Simulation summary

r2SCAN predicts that Ta₂Ge₃ (C2/m) has a density of states within about 0.2 eV of the Fermi level of 0.261 states/eV per atom.

r2SCAN gives Ta₁₀Ge₇ (P3̄1m) a width of hyperbolic range of 0.00 eV and a mean interband ε2 from 800 to 2500 nm of 45.

PBEsol predicts that BeAl2SiN4 (I-42m) has a lowest optical phonon at the zone centre (negative if imaginary) of 367.6 cm⁻¹, a mean electronic relative permittivity of 4.629, a mean lattice thermal conductivity at 300 K of 110.5 W/(m K), a lattice thermal conductivity across the c axis at 300 K of 105.8 W/(m K), a mean lattice thermal conductivity at 300 K with a single isotope of each element of 111.8 W/(m K) and a long-wavelength refractive index (mean over directions) of 2.151.

r2SCAN predicts that Au₃Ho₂ (I4/mmm) has a bulk modulus of 104 GPa.

LDA against the same mixture relaxed again predicts that Ga₂CoZr₆ (P6̄2m) (compare: mixture) has an energy in LDA above the mixture of its competing phases of -38 meV per atom.

r2SCAN predicts that Ga₃AuPd₄Ca₂ (P4̄m2) has a field gradient Vzz (Ca) of 1.60 ×10²¹ V/m², a field gradient's asymmetry (Ca) of 0.20, a quadrupole coupling size (Ca) of 1.58 MHz and a highest NQR line (Ca) of 0.337 MHz.

r2SCAN+rVV10 predicts that glassy ZrMgTiOx (Zr:Mg:Ti = 47:30:23) (remark: a learned potential made the glass) has a density of 4.528 g/cm³, a Young's modulus of 127.844 GPa, a mean coordination of the cations of 5.791, a mean bond length of 2.067 Å and a formation energy of -3.409 eV/atom.

r2SCAN+rVV10 predicts that CoFeCaC₂ (I4̄m2) (remark: doubtful: it includes the strain energy of another functional's geometry) has an energy of formation of -0.06 eV/atom.

r2SCAN predicts that Au₉Pd₃Sr (C2/m) has a unscreened plasma energy of free electrons of 4.76 eV, a least unscreened plasma energy over polarisations of 4.16 eV, a plasmonic quality −ε1/ε2 at 633 nm of 0.32, a sunlight absorbed by an opaque piece of 38 %, a daylight through a 10 nm film of 32 % and a width of hyperbolic range of 0.00 eV.

r2SCAN predicts that neutral Va_Ni in GaNiZr (P6̄2m) (under Ni-rich growth conditions, 1a site at x = 0, y = 0, z = 0) has a unrelaxed formation energy of 1.84 eV and a change of net moment of 0.0 μB.

r2SCAN gives Ag2ZrTi2S6 (P-31m) a states at the Fermi level per eV per atom of its element (Ag 4d) of 0.036, a states at the Fermi level per eV per atom of its element (Zr 4d) of 0.35, a states at the Fermi level per eV per atom of its element (Ti 3d) of 1.78 and a states at the Fermi level per eV per atom of its element (S 3p) of 0.12.

r2SCAN+U gives CeH2CP2O6 (C2/m) an electron density of states mass of 35 m_e, an effective density of conduction states at 300 K of 5.3e+21 per cm³, a distance to the next conduction band of 0.00 eV, a hole mass of 3.2 m_e, a hole density of states mass of 7.8 m_e and an effective density of valence states at 300 K of 5.5e+20 per cm³.

r2SCAN predicts that AgSF (P1̄) has a states at the Fermi level of 0.14 per eV per atom.

r2SCAN+rVV10 with HSE06 band edges predicts that I_Te in Sc₂BaTe₄ (Pnma) (Wyckoff position 4c at (0.3, 0.25, 0.85), growth conditions giving the defect its lowest formation energy) has a formation energy with Fermi level in mid gap of 0.12 eV.

r2SCAN predicts that YHf2Rh2 (I4/mmm) has a states at the Fermi level per eV per atom of its element (Y 4d) of 1.28, a states at the Fermi level per eV per atom of its element (Hf 5d) of 1.06 and a states at the Fermi level per eV per atom of its element (Rh 4d) of 0.25.

r2SCAN+SOC predicts that the Ir₂Mg(101̄0) surface (P6₃/mmc) (film 4.5 angstroms in thickness) (remark: doubtful: it includes the strain energy of another functional's geometry) has a surface energy of 1.99 J/m2.

PET-MAD-S 1.6 (machine-learned potential) gives Nb2VSiGe5 (C2) a shear modulus (Hill average) of 113.9 GPa, a Young's modulus (Hill average) of 269.0 GPa, a Poisson's ratio (Hill average) of 0.181, a longitudinal speed of sound in a polycrystal of 6.222 km/s, a transverse speed of sound in a polycrystal of 3.882 km/s and an elastic Debye temperature of 512.5 K.

r2SCAN gives La2Au3Al4Sn (P-4m2) a reflectance (450 nm) of 54 %, a reflectance (550 nm) of 53 %, a reflectance (633 nm) of 54 % and a reflectance (650 nm) of 54 %.

r2SCAN predicts that a dilute Si impurity in calcium metal (Ca) (Im3̄m) (remark: it replaces Ca) has a heat of solution from its element of -0.04 eV, a heat of solution at saturation of 1.59 eV and a change of volume of -52.4 Å³ per solute atom.

r2SCAN predicts that CuGeF₆ (P1̄) has a volume of 11.7 Å³/atom.

r2SCAN+rVV10 gives delta-calcium tellurite a shear modulus of 16.6 GPa, a Young's modulus of 42.0 GPa, a Poisson ratio of 0.27, a density of 4.26 g/cm³, a hydrostatic bulk modulus of 28.0 GPa and a universal anisotropy index of 1.4.

PET-OMat-S (machine-learned potential) predicts that D022 VNi3 (I4/mmm) has a volume of 11.2 Å³/atom. Measurements on it find a volume of 11.31 Å³/atom (diffraction).

r2SCAN gives Fe₂MoB₄ (Immm) a unscreened plasma energy of free electrons of 3.47 eV, a sunlight absorbed by an opaque piece of 44 %, a daylight through a 10 nm film of 19 % and a mean interband ε2 from 800 to 2500 nm of 36.

r2SCAN gives AgRu₃Fe₃ (P6/mmm) an energy of formation of 0.34 eV/atom.